The first electron affinity of calcium (Ca) is 0.025 eV.

What is the first electron affinity of zinc (Zn)? It is zero or negative, since the atom doesn't bind an extra electron.

The first electron affinity of nitrogen (N) is not positive, as its atom forms no stable anion.

For silicon (Si), the first electron affinity is 1.39 eV.

The element antimony (Sb) has a first electron affinity of 1.05 eV.

Sodium (Na) has a first electron affinity of 0.55 eV.

The measured first electron affinity of aluminum (Al) is 0.43 eV.

The measured first electron affinity of bismuth (Bi) is 0.94 eV.

In the gas phase, gallium (Ga) has a first electron affinity of 0.30 eV as a free atom.

What is the first electron affinity of magnesium (Mg)? It is zero or negative, since the atom doesn't bind an extra electron.